Calculated properties

rMS-RPBEl predicts that the (010) surface of CaRh2B2 [Fddd] (9.2 Å film) has a vacuum work function of 4.02 eV. r2SCAN meta-GGA predicts that the (131) surface of Cr5Si [Cmmm] has a vacuum work function of 4.74 eV. r2SCAN meta-GGA gives a (10-11) slab of ScZn2 [P6_3/mmc, No. 194] (top layer Sc, then 2 Zn) a vacuum work function of 3.78 eV. r2SCAN meta-GGA predicts that the (010) surface of Sc2Zn3 [Cmcm] (ending in Sc over Zn) has a vacuum work function of 3.03 eV. DFT-LDA predicts that a (001) slab of Rh2Ti [Pnma, No. 62] (15.6 Å slab) has a vacuum work function of 4.37 eV. r2SCAN meta-GGA gives a (110) slab of PdSn4 [Ccce, No. 68] (top layer Sn, then Sn and Pd) a vacuum work function of 4.23 eV. r²SCAN+rVV10 gives the (013) surface of Y3C [Immm] (ending in half a plane of Y over half a plane of Y, half a plane of C, half a plane of Y, half a plane of Y and Y) a vacuum work function of 2.97 eV. r2SCAN meta-GGA gives a (11-21) slab of GaRhTh [P-62m, No. 189] (top layer 2 Rh, then 2 Th) a vacuum work function of 3.39 eV. r2SCAN meta-GGA predicts that a (100) slab of NiPd3Si4 [P2_1/m, No. 11] (top layer half a plane of Si, then Si and 4 Pd) has a vacuum work function of 4.84 eV. r2SCAN meta-GGA gives a (10-10) slab of BaGe2Ni4Sr [P-6m2, No. 187] (top layer 2 Ge, then SrNi2) a vacuum work function of 4.24 eV. r2SCAN meta-GGA gives a (001) slab of FeMn2N2 [I4/mmm, No. 139] a vacuum work function of 3.31 eV. r2SCAN meta-GGA predicts that a (010) slab of triclinic Chevrel phase EuMo6S8 (top layer Eu, then S) has a vacuum work function of 2.60 eV. r2SCAN meta-GGA predicts that a (110) slab of Ni3RhZn4 [Pmmm, No. 47] (NM calculation) has a vacuum work function of 4.60 eV. HSE06 hybrid DFT gives a (110) slab of Mg4NiRh [P4/mmm, No. 123] (11.0 Å slab) a vacuum work function of 3.96 eV. BEEF-vdW gives a (110) slab of Fe2NiSe4 [C2/m, No. 12] (9.9 Å slab) (remark: doubtful) a vacuum work function of 5.38 eV. r2SCAN meta-GGA gives a (01-12) slab of Co2La9Pb3 [P-3m1, No. 164] (NM calculation) a vacuum work function of 2.41 eV. r²SCAN+rVV10 predicts that a (001) slab of CrN7Ni2Th4 [Immm, No. 71] has a vacuum work function of 2.28 eV. DFT-LDA predicts that a (001) slab of Be2NaPt2 [I4/mmm, No. 139] has a vacuum work function of 2.45 eV. r2SCAN meta-GGA gives a (010) slab of MgNiSi [Pnma, No. 62] (5.9 Å slab) a vacuum work function of 4.28 eV. r2SCAN meta-GGA gives a (100) slab of IrSiTb [Pnma, No. 62] (top layer Ir, then Si) a vacuum work function of 5.10 eV. DFT (PBEsol) gives a (101) slab of orthorhombic Pt3Si a vacuum work function of 5.51 eV. r2SCAN meta-GGA gives a (211) slab of fcc platinum a vacuum work function of 5.61 eV. Experimentally, Pt (Fm-3m) has a work function of 5.65 eV (photoelectric effect and contact potential difference). DFT-LDA gives a (100) slab of BaTe4U [C2/m, No. 12] (18.4 Å slab) a vacuum work function of 4.06 eV. r2SCAN meta-GGA gives the (11-21) surface of PrPdZn [P-62m] (ending in PdZn over Pr) a vacuum work function of 3.55 eV.